Calculated properties

r²SCAN gives CaCdVO3Te (P21) (remark: the magnetic order is undecided) a largest atomic moment of 0.73 μB, a magnetisation of 0.08 T and a lead of parallel spins over the best other order of 0.0 meV per magnetic atom.
Measurements on unstrained HfSiO4 (phase not stated) find an electronic permittivity of 3.8. r²SCAN predicts that reidite-type hafnium orthosilicate ((110) biaxial strain, ε = -1.2%) has a lowest optical phonon at the zone centre (negative if imaginary) of 152.2 cm⁻¹, a mean electronic relative permittivity of 4.023 and a long-wavelength refractive index (mean over directions) of 2.006.
r2SCAN+rVV10 predicts that CeAuSb2 (P4/nmm) has a mean Bader basin volume (Ce) of 21.1 Å³, a mean Bader basin volume (Au) of 22.1 Å³ and a mean Bader basin volume (Sb) of 28.5 Å³.
r²SCAN gives Na2LiAuSe2 (Ibam) an electron density of states mass of 0.77 m_e, an effective density of conduction states at 300 K of 1.7e+19 per cm³, a distance to the next conduction band of 0.22 eV, a hole mass of 1.7 m_e, a hole density of states mass of 3.6 m_e and an effective density of valence states at 300 K of 1.7e+20 per cm³.
r2SCAN shifted to the HSE06 gap predicts that RbLiLa2O4 (Cmcm) has a refractive index at 589 nm (along a) of 1.91, a refractive index at 589 nm (along b) of 1.89 and a refractive index at 589 nm (along c) of 1.91.
r²SCAN predicts that Ca2AuAl7 (P-4m2, No. 115) has a unscreened plasma energy of free electrons of 4.21 eV, a least unscreened plasma energy over polarisations of 1.71 eV, a lowest plasmon of 13.56 eV, a sunlight absorbed by an opaque piece of 38 %, a daylight through a 10 nm film of 13 % and a width of hyperbolic range of 0.18 eV.
r2SCAN+rVV10 gives BaAg2SnTe3S (P1, No. 1) a bulk over shear modulus of 2.79, a longitudinal sound speed of 2.78 km/s, a transverse sound speed of 1.37 km/s, a mean sound speed of 1.54 km/s, a Debye temperature of 145 K and a minimum lattice thermal conductivity of 0.31 W/(m K).
GGA-PBEsol gives As substituting for Se in Ag2ZnGeSe4 (I-4) (1 in 16) (remark: doubtful: the moment doesn't fit the electron count, so bands are partly filled on this k-mesh) a calculated gap between filled and empty levels of 0.000 eV.
HSE gives Y2GeNbN5 (Cmc2_1, No. 36) a calculated least direct gap of 1.37 eV and a calculated band gap with spin-orbit coupling of 1.09 eV.
r²SCAN predicts that Mo2B3 (Cmcm) has a spin polarisation of the current, negative for the minority spin of 0.00 %, a lowest plasma frequency of any direction of 3.97 eV, a highest plasma frequency of any direction of 6.71 eV, a resistivity times mean free path of 8.8 10⁻¹⁶ Ω m², a resistivity times mean free path, along the best axis of 6.6 10⁻¹⁶ Ω m² and a resistivity times mean free path, along the worst axis of 17.2 10⁻¹⁶ Ω m².
r²SCAN predicts that Sc2NiSe (Cmcm) has an absorption of a small sphere in water (400 to 700 nm) of 18 μm²/μm³ and an absorption of a small sphere in water (700 to 1350 nm) of 8.8 μm²/μm³.
r2SCAN+rVV10 gives SiO2-La2O3 glass (molar ratio 95.3:4.7) (remark: a learned potential made the glass; the cells have voids; this method failed its lab check; its conductivities tend to be low) a Allen-Feldman thermal conductivity (100 K) of 0.440 W/(m K), a Allen-Feldman thermal conductivity (150 K) of 0.607 W/(m K), a Allen-Feldman thermal conductivity (200 K) of 0.725 W/(m K), a Allen-Feldman thermal conductivity (250 K) of 0.811 W/(m K), a Allen-Feldman thermal conductivity (400 K) of 0.966 W/(m K) and a Allen-Feldman thermal conductivity (500 K) of 1.02 W/(m K).
r²SCAN predicts that V2Rh2Au (P4/mbm, No. 127) has a nearest neighbours (V–Rh) of 2.52 Å and a nearest neighbours (Au–Au) of 2.77 Å.
strained cells' levels (r2SCAN, without spin-orbit coupling) gives gamma-diindium triselenide (P6_1, No. 169) a holes' deformation potential of 1.6 eV.
r2SCAN+U gives Ba2CoNbO6 (I4/mmm, No. 139) (remark: without LO-TO splitting) a highest zone-center phonon frequency of 768 cm⁻¹.
HSE gives a neutral carbon vacancy (V_C) in Cs2MgFeC6N6 (Fm-3m, No. 225) (32 atoms per supercell) a calculated widest gap near the Fermi level of 4.081 eV, a calculated gap between filled and empty levels of 4.081 eV, a net spin moment of the cell of 2 μB and a largest spin moment on one atom of 1.238 μB.
r2SCAN+U gives CrIrO4 (I4_1md, No. 109) a plasma frequency of 1.26 eV, a rms Fermi velocity of 1.42 ×10⁵ m/s, a resistivity times mean free path of 48.1 ×10⁻¹⁶ Ω m², a lowest plasma frequency of 1.06 eV, a highest plasma frequency of 1.35 eV and a resistivity times mean free path along best axis of 43.5 ×10⁻¹⁶ Ω m².
Measurements on Sr2SnO4 (I4/mmm) find a bulk modulus of 122 GPa (powder, synchrotron XRD in a diamond anvil cell). r²SCAN predicts that strontium orthostannate (Sr2SnO4) (P4_2/ncm, No. 138) has a bulk modulus of 123 GPa.
r²SCAN gives AuCrSe2 (R-3m) a net magnetic moment of 0.0 μB per atom.
r²SCAN predicts that tricalcium magnesium disilicate (Ca3MgSi2O8) (C2/c, No. 15) has an electrons per atom (filled shells, Si 3p) of 0.9, a band centre from the valence band top (filled shells, Si 3p) of -3.57 eV, an electrons per atom (filled shells, O 2p) of 5.3 and a band centre from the valence band top (filled shells, O 2p) of -2.02 eV.
r2SCAN+U predicts that CuCoO3 (R-3, No. 148) has a vibrational free energy (50 K) of 78 meV/atom, a vibrational free energy (100 K) of 77 meV/atom, a vibrational free energy (200 K) of 72 meV/atom, a vibrational free energy (298 K) of 61 meV/atom, a vibrational free energy (600 K) of -6 meV/atom and a vibrational free energy (1000 K) of -151 meV/atom.
r²SCAN predicts that YInGe2O7 (C2, No. 5) (biaxially strained by +2% in the (001) plane, cell otherwise fixed) has a lowest optical phonon at the zone centre (negative if imaginary) of 100.4 cm⁻¹, a mean electronic relative permittivity of 3.468 and a long-wavelength refractive index (mean over directions) of 1.862.
r2SCAN+U gives CaMn2F6 (P4_2/mnm, No. 136) (at a temperature of 300 K) a frequency below which heat is carried in 100 nm grains (50%) of 88 cm-1 and a frequency below which heat is carried in 100 nm grains (90%) of 212 cm-1.
r²SCAN gives Sc2IrSi (P2_1/m, No. 11) a resistivity times mean free path along worst axis of 44.8 ×10⁻¹⁶ Ω m².
r2SCAN with HSE06 band edges predicts that a potassium-for-barium substitution (K_Ba) in double perovskite Ba2ZnMoO6 (at the allowed chemical potentials that minimize its formation energy) has a formation energy with Fermi level at valence band top (charge +1) of 1.43 eV, a formation energy with Fermi level at valence band top (charge 0) of 2.06 eV and a formation energy with Fermi level at valence band top (charge -1) of 2.75 eV.
r²SCAN gives ZnIrTaO6 (P4_2nm, No. 102) (at a temperature of 300 K) a median free path (heat carriers) of 39 nm, a median speed (heat carriers) of 2.8 km/s and a median lifetime (heat carriers) of 11 ps.
r²SCAN predicts that BaAgAu4Sn2 (R-3m, No. 166) has a calculated band gap of 0.0 eV.
GW (G₀W₀@r2SCAN) predicts that MgCr2S4 (Fd-3m) has a calculated least direct gap of 2.54 eV, a calculated band gap with spin-orbit coupling of 2.54 eV, a distance between the two spins' valence tops of 0.56 eV, a distance between the two spins' conduction bottoms of 0.11 eV, a quasiparticle weight at valence top of 0.70 and a quasiparticle weight at conduction bottom of 0.71.
r2SCAN+rVV10 with HSE06 band edges predicts that a carbon vacancy (V_C) in C6H6N4O3Pb (P-1, No. 2) (chemical potentials from equilibrium with the compound's decomposition products, position 2i, (x, y, z) = (0.16, 0.91, 0.64)) (remark: Its formation energy is below zero at every Fermi level, so either the crystal takes up this defect in bulk, or a competing phase that would limit it isn't listed) has a formation energy with Fermi level at valence band top (charge 0) of -0.25 eV and a formation energy with Fermi level at valence band top (charge -2) of 7.83 eV.
MACE-MPA-0 (machine-learned potential) gives neutral interstitial antimony (Sb_i) in Ca3SbBr3 (Pm-3m, No. 221) (28 atoms per supercell, pure elements as reference) a formation energy of 2.2 eV.
HSE06+SOC predicts that holes in 1T-zirconium diselenide (P-3m1, No. 164) has a Seebeck coefficient at 600 K (doping 1e+18 per cm³) of 573 μV/K, a Seebeck coefficient at 600 K (doping 1e+19 per cm³) of 379 μV/K, a Seebeck coefficient at 600 K (doping 1e+20 per cm³) of 194 μV/K and a Seebeck coefficient at 600 K (doping 1e+21 per cm³) of 60 μV/K.
r²SCAN predicts that Ba4Pt2Ga3 (C2/m, No. 12) (remark: metallic, and in good metals electrons carry most of the heat) has a bulk over shear modulus of 2.23, a longitudinal sound speed of 2.76 km/s, a transverse sound speed of 1.46 km/s, a mean sound speed of 1.63 km/s, a Debye temperature of 156 K and a minimum lattice thermal conductivity of 0.33 W/(m K).